First-principles data

AuRhSe₄ (P2/m); HSE06; computed bandgap energy: 0.39 eV
C₂H₄P₄ (Cc); HSE06+D3; computed bandgap energy: 3.09 eV
Sr₂ZnPAs, (100) film, about 14 Å thick, orientation given in the ordered crystal's axes, with antimony in place of the outermost phosphorus; HSE06; computed bandgap energy: 0.00 eV
LiPaUO₆ (P3₁12); DD-r²SCANH with spin-orbit coupling; computed bandgap energy: 3.30 eV
yttrium nickelate (R3̄c); HSE06; computed bandgap energy: 0.00 eV
RbK₂Cu₂Cl₆ (C2/m); HSE06; computed bandgap energy: 0.00 eV
(0 0 1) La₂Rh₂Zn surface (C2/c), 7.7 Å thick; HSE06; computed bandgap energy: 0.00 eV
NbVO₄ (C2); HSE06; computed bandgap energy: 1.12 eV
Sc₂Fe₃Al₉ (C2/c); r2SCAN; computed bandgap energy: 0.00 eV
Rb₂In₂(Te₄O₁₀)(TeO₃)₂ (P1̄); PBE; computed bandgap energy: 3.01 eV
strontium nitride chloride (R3̄m); HSE06; computed bandgap energy: 2.92 eV
AuCd₂AlTe₄ (I4̄2m); r2SCAN; computed bandgap energy: 0.90 eV
HgAsP (I212121); HSE06; computed bandgap energy: 0.00 eV
ordered Cd₀.₃₇₅Hg₀.₆₂₅O (P1), at a pressure of 8 GPa; revTPSS; computed bandgap energy: 0.71 eV
K₂LiCuH₄ (Fddd); r2SCAN; computed bandgap energy: 2.42 eV
Au₃Ga₂ (Pnma); r2SCAN; computed bandgap energy: 0.00 eV
ordered Ge₁.₅Si₁.₅C₂ (R3m), at a pressure of 4 GPa; GFN1-xTB (tight binding) (remark: doubtful: it relaxed to a cell whose proportions differ from the given one's by over 8%); computed bandgap energy: 0.00 eV
Gd0.125Y0.875AlO3 (Pnma), random alloy; HSE06; computed bandgap energy: 7.27 eV
monoclinic Cu₂SiS₃, biaxially strained by +3% in the (001) plane, cell otherwise fixed; HSE06; computed bandgap energy: 2.27 eV; vs measured: unstrained Cu2SiS3 (Cc): band gap = 2.56 eV (powder)
ScGaO₃ (Pm3̄m); HSE06; computed bandgap energy: 2.71 eV
In₃Al₃P₄As₂ (P3m1); PBEsol; computed bandgap energy: 0.94 eV
Y2ZnS4 (Pnma); HSE06; computed bandgap energy: 3.38 eV
BaPbAl4S8 (P422), +3% biaxial strain in the (100) plane, other dimensions held; HSE06; computed bandgap energy: 3.92 eV
Magnéli phase V₉O₁₇, +1.5% isotropic strain within the (001) plane; r2SCAN (remark: doubtful: the cells may differ in a second way, such as a distortion that only some of them made, so their differences needn't come from the stated change); computed bandgap energy: 0.00 eV
NbPdGe (P6₃mc); HSE06; computed bandgap energy: 0.00 eV
chalcopyrite CdGeP2 (I-42d); G0W0 with spin-orbit coupling; computed bandgap energy: 1.65 eV; vs measured: band gap = 1.8 eV (chalcopyrite, 298 K)
rutile TiO2 (P42/mnm); HSEsol; computed bandgap energy: 3.25 eV; vs measured: band gap = 3.05 eV (rutile, crystalline)
KYTe₂ (R3m); HSE06; computed bandgap energy: 2.10 eV
CaZn3Al2 (P6/mmm); r2SCAN; computed bandgap energy: 0.00 eV
(1 1 0) lithium aluminum telluride surface (I4̄2d), 6.7 Å thick; HISS; computed bandgap energy: 2.86 eV
CsK₂ScP₂O₈ (P3̄m1); HSE12; computed bandgap energy: 6.82 eV
ordered Rb₀.₂₅K₀.₂₅Na₀.₅I (P2/m); HSE06; computed bandgap energy: 4.78 eV